With DFT-HSE06, we obtain for Tl3PaPu3S8 [R-3m] a computed VBM–CBM gap of 1.81 eV. Calculations on a carbon substitutional on oxygen adjacent to a hafnium substitutional on gallium in beta-Ga2O3 [C2/m, no. 12] with PBE0 (remark: the host may rearrange around C_O–Hf_Ga(+3); the host may rearrange around C_O(+2)) yield a pairing energy for C_O^2+ + Hf_Ga^+ ⇌ (C_O-Hf_Ga)^3+ (isolated defects minus complex) of -1.21 eV. Calculations on a bilayer with PtTe2 on top of PbI2 with r2SCAN+rVV10 yield an interlayer binding energy per unit area of 10.7 meV Å⁻², a d_interlayer of 3.78 Å and an interface dipole potential step of 0.0652 eV. With DFT-PBEsol, we obtain for BiPb2Sr [P4/mmm, no. 123] a softest optical mode frequency at q = 0 (negative if unstable) of 39.02 cm⁻¹. Calculations on Ca3Pt3Al8 [C2/m] with DFT-r2SCAN yield a shear modulus G of 46.0 GPa, a modulus of elasticity of 119 GPa, a Poisson's ratio of 0.29, a ρ of 5.88 g/cc, a bulk modulus (K) of 92.9 GPa and a universal anisotropy factor AU of 0.71. With DFT-r2SCAN, we obtain for B19 IrMo [Pmma, no. 51] (T/K = 600) a median phonon group velocity (heat-carrying modes, minimum-κ direction) of 1.6 km/s and a median heat-carrier lifetime in the least thermally conductive direction of 9.2 ps. With DFT-r2SCAN, we obtain for AuSr [Pnma, no. 62] a lightness in the CIE L*a*b* color space of 76, a CIELAB red-green coordinate a* of 11, a CIE b* of 16 and a chroma C* of 20. With r2SCAN + SOC, we obtain for hole-type charge carriers in CrSrO4 [I41/a, no. 88] a peak thermoelectric power factor per relaxation time at 300 K of 16 ×10¹⁰ W/(m K² s), a peak thermoelectric power factor per relaxation time at 600 K of 24 ×10¹⁰ W/(m K² s) and a peak thermoelectric power factor per relaxation time at 900 K of 26 ×10¹⁰ W/(m K² s). Calculations on a nitrogen substitutional on sulfur in GaZnAsS [R3m, no. 160] (at the defect's most favorable μ limit) with r2SCAN with HSE06 band edges yield a defect formation energy of the 0 charge state for EF at the valence band edge of 1.72 eV and a defect formation energy of the -1 charge state for EF at the valence band edge of 1.76 eV. With DFT-PBEsol, we obtain for delafossite PdCoO2 [R-3m] (+1% uniaxial strain along [0001]) (remark: doubtful: two programs disagree under PBEsol) a Drude ħω_p (c-axis component) of 0.404 eV and an out-of-plane (c-axis) ρλ product of 1279 10⁻¹⁶ Ω m². In the lab, PdCoO2 (R-3m) shows a plasma energy of 0.285 eV (along c, at room temperature, from a fit to reflectance spectra, on a single crystal). With HSE06 + SOC, we obtain for holes in ThB2O5 [C2/c] a Seebeck coefficient at 900 K and a carrier concentration of 1e+18 cm⁻³ of 790 uV/K, a Seebeck coefficient at 900 K and a carrier concentration of 1e+19 cm⁻³ of 592 uV/K, a Seebeck coefficient at 900 K and a carrier concentration of 1e+20 cm⁻³ of 394 uV/K and a Seebeck coefficient at 900 K and a carrier concentration of 1e+21 cm⁻³ of 194 uV/K. Calculations on In7GaSe4S4 [P3m1] (+1.5% biaxial strain in the (0001) plane) with r2SCAN+D3(BJ) yield an ε⊥ (normal to the (0001) plane) of -1.078 %. With r2SCAN+U, we obtain for double perovskite Ti2MnCaO6 [P42mc, no. 105] an elastic stiffness C11 of 356 GPa, an elastic stiffness C12 of 117 GPa, an elastic stiffness C13 of 119 GPa, an elastic stiffness C33 of 265 GPa, an elastic stiffness C44 of 103 GPa and an elastic stiffness C66 of 108 GPa. Calculations on NiTi3Zr3Sb2 [P-62m, no. 189] with DFT-r2SCAN yield a 5s orbital population per Sb atom (occupied states) of 1.5, a Sb 5s-band center vs. EF (occupied states) of -10.37 eV, a 5p orbital population per Sb atom (occupied states) of 3.7 and a Sb 5p-band center vs. EF (occupied states) of -3.72 eV. Calculations on delafossite CuScO2 [R-3m] with DFT-r2SCAN yield a phonon contribution to the Helmholtz free energy (T = 50 K) of 62 meV atom⁻¹, a phonon contribution to the Helmholtz free energy (T = 100 K) of 60 meV atom⁻¹, a phonon contribution to the Helmholtz free energy (T = 200 K) of 49 meV atom⁻¹, a phonon contribution to the Helmholtz free energy (T = 298 K) of 30 meV atom⁻¹, a phonon contribution to the Helmholtz free energy (T = 600 K) of -63 meV atom⁻¹ and a phonon contribution to the Helmholtz free energy (T = 1000 K) of -244 meV atom⁻¹. Calculations on Ga12BaO19 [P63mc, no. 186] with DFT-r2SCAN yield an E_f of -2.17 eV/atom. With DFT-PBEsol, we obtain for PdNi4AlP [P4/mmm] a single-crystal elastic constant C33 of 334.0 GPa, a single-crystal elastic constant C44 of 105.6 GPa, a Voigt-Reuss-Hill Poisson ratio ν_VRH of 0.293, a longitudinal wave velocity of the polycrystalline aggregate of 6.482 km/s, a vt (polycrystal) of 3.504 km/s and a Debye temperature derived from elastic moduli of 511.8 K. With PBEsol+DMFT, we obtain for an aluminum substitutional on silicon in Fe2TbSi2 [I4/mmm, no. 139] (1 out of 10) (remark: not the ground state) a largest long-lived d-shell local moment in the paramagnetic state of 0.431 μ_B and a largest instantaneous d-shell magnetic moment of 1.737 μ_B. With r2SCAN+rVV10, we obtain for C16H14CuO6 [P21/c, no. 14] an E_hull of 205 meV atom⁻¹, a cohesive energy of 5.12 eV/atom and a ρ of 1.81 g/cc. Calculations on Ag3PdY4 [P4/mmm, no. 123] with DFT-r2SCAN yield a bulk elastic modulus of 78 GPa. Calculations on Sn2MgO5 [Cmcm, no. 63] with DFT-r2SCAN yield a dimensionless Fröhlich coupling strength for electrons of 1.37, an electron-polaron binding energy Eb of 98 meV, an e⁻ polaron eff. mass of 0.38 m0, an αh of 3.82, a binding energy E_pol of a hole polaron of 289 meV and a mean longitudinal optical phonon energy of 71 meV. Calculations on L12 Rh3Ti (under uniaxial strain of +1.5% in the [001] direction) with PET-OMAD-S (machine-learned potential) yield a strain energy per atom of 2.274 meV atom⁻¹ and a uniaxial stress σ (positive in tension) of 3.579 GPa. With DFT-HSE06, we obtain for Hg2Cd2MgTe5 [Imm2, no. 44] a computed VBM–CBM gap of 1.08 eV. Calculations on NiKBr4 [P-1, no. 2] with r2SCAN+U+rVV10 yield a μ_0M_s of 0.070 T and a spin polarization at EF of 98 %. With rVV10, we obtain for a freestanding sheet of HgCdTe2 [P21/c, no. 14] (layer count 3) a surface ionization energy of 5.37 eV. Calculations on the orthorhombic Sr2Ta2O7(010)/β-ZrMo2O8(001) interface with r2SCAN+rVV10 yield a work of separation W_sep of 1.00 J/m2, a minimum atom–atom distance between film and substrate of 2.13 Å and an interfacial dipole energy of -0.889 eV. Calculations on InBiCl4 [C2/c, no. 15] with r2SCAN+rVV10 shifted to the HSE06 gap yield a direct absorption onset at α = 1 μm⁻¹ of 3.20 eV, a computed absorption onset energy minus bandgap of 0.19 eV, a direct absorption onset at α = 10 μm⁻¹ of 4.01 eV, a direct contribution to the absorption coefficient at 589 nm of 0.00 per μm and a limiting efficiency of a 0.5-micrometre-thick solar cell based on the direct absorption spectrum of 2.5 %. Calculations on Al on Si's site next to N on O's site in ZrSiO4 [I41/amd] with DFT-HSE06 (remark: Al_Si–N_O(+6) has rearranged away from the named sites; Al_Si–N_O(+6) may not be converged; N_O(+5) can rearrange into a lower defect; N_O(+5) may not be converged; the host may rearrange around N_O(+5)) yield a pairing energy for p-type limit, EF = Ev (isolated defects minus complex) of 5.52 eV. With optB88-vdW, we obtain for the (010) surface of Sr2CaIr [Pnma] (9.7 Å film) (remark: doubtful: the k-mesh, or the interpolation on it, may be too coarse) a vacuum work function of 2.54 eV. With DFT-r2SCAN, we obtain for LiBa2ReN4 [P21/m] an E_f of -1.00 eV/atom. With DFT-HSE06, we obtain for Au2Al2SeS3 [C2] (on the lattice of Ag2Al2SeS3) a mean nearest-neighbour (NN) spacing of 2.316 Å and a mean bond length between the Au site and its 4 nearest neighbours of 2.678 Å. Calculations on electrons in the conduction band of TiHf2Mg3N6 [C2/m, no. 12] with r2SCAN + SOC (remark: The undoped crystal's own electrons and holes change the coefficient by 10 μV/K or more up to 10¹⁸ per cm³ at 900 K, and the second set's often at heavier doping and lower temperature too. Those values hang on the gap, and on giving electrons and holes the same relaxation time. r2SCAN usually makes a gap too narrow. HSE06 gives these bands a gap of 1.73 eV) yield a peak thermoelectric power factor per relaxation time at 300 K of 12 ×10¹⁰ W/(m K² s), a peak thermoelectric power factor per relaxation time at 600 K of 33 ×10¹⁰ W/(m K² s) and a peak thermoelectric power factor per relaxation time at 900 K of 52 ×10¹⁰ W/(m K² s).